Computed values

DFT-PBEsol run on Ti2Ni [I4/mmm], (100) surface, 13.4 Å film finished: calculated bandgap = 0.00 eV
r²SCAN+rVV10 run on VAgCs2S4 [Fddd, No. 70] finished: volume = 30.3 Å3/atom; vs experiment: volume = 30.87 Å³/atom (diffraction)
DFT-r2SCAN run on AgY5 [C2/m, No. 12] finished: magnetization = 0.079 T, spin polarization at the Fermi level = 22 %
r²SCAN+rVV10 shifted to the HSE06 gap run on InPb2NaCl6 [R3, No. 146] finished: refractive index perpendicular to the c axis at 589 nm = 2.10, n (E ∥ c, λ = 589 nm) = 2.11
DFT-HSE06 run on Ru3WTa4 [I4/mmm, No. 139], neutral v_Ru (14-fold site), 32-atom cell finished: electronic density of states near the Fermi level (within about 0.4 eV) = 0.462 states/eV per atom
DFT-r2SCAN run on FePSe [P2_1/c, No. 14] finished: volume = 14.5 Å3/atom
r²SCAN, against HSE06's band edges run on InSe [Pnnm, No. 58], H_i finished: donor ionization energy = 0.36 eV, acceptor CTL w.r.t. VBM = 1.22 eV, deepest defect level measured from the nearest band edge = 0.36 eV, E_f(H_i⁺, EF = E_VBM) = 0.63 eV
DFT-r2SCAN run on Ti2O(AsO4)2·H2O [C2, No. 5] finished: calculated bandgap = 3.65 eV
r²SCAN+rVV10 run on Rb2Sb4S7 [P-1, No. 2] finished: elastic constant C45 = -1.2 GPa, elastic constant C46 = 3.5 GPa, elastic constant C56 = 0.1 GPa
r²SCAN+SOC run on Pt(NH3)4Cl2·4NH3 [P2_1/c, No. 14] finished: valence-band spin splitting = 0.00 meV, valence-band spin-splitting coefficient α = 0.00 eV Å, spin-splitting energy ΔE (CB) = 0.00 meV, spin-splitting coefficient αCB = 0.00 eV Å
DFT-r2SCAN run on Zr2Se3 [C2/c, No. 15] finished: real part of the relative permittivity at 633 nm = 1.1, imaginary permittivity ε″ at 633 nm = 3.9
DFT-r2SCAN run on CaBaSi [Pnma, No. 62], at 300 K finished: third- to second-order force ratio F3/F2 in percent at classical thermal displacements = 19, percentage share of four-phonon interactions in the scattering of heat-conducting phonons = 9, Wigner coherence term as a percentage of total κL = 5